Values from experiment

| composition | volume of the unit cell, lab-measured |
|---|---|
| Ca3Co2O6 (R-3c, hexagonal axes, 66 atoms per cell, powder, 295 K, Powder X-ray diffraction) | 739.3 Å³, or 11.20 Å³ per atom |
| CuAlSe2 (chalcopyrite, I-42d, 16 atoms per cell) | 342.1 Å³, or 21.38 Å³ per atom |
| Y5(GeSb)2 (Cmce, 36 atoms per cell) | 925.9 Å³, or 25.72 Å³ per atom |
| La3InCoS7 (P63, Z = 2, 173 K, diffraction) | 557.8 Å³, or 23.24 Å³ per atom |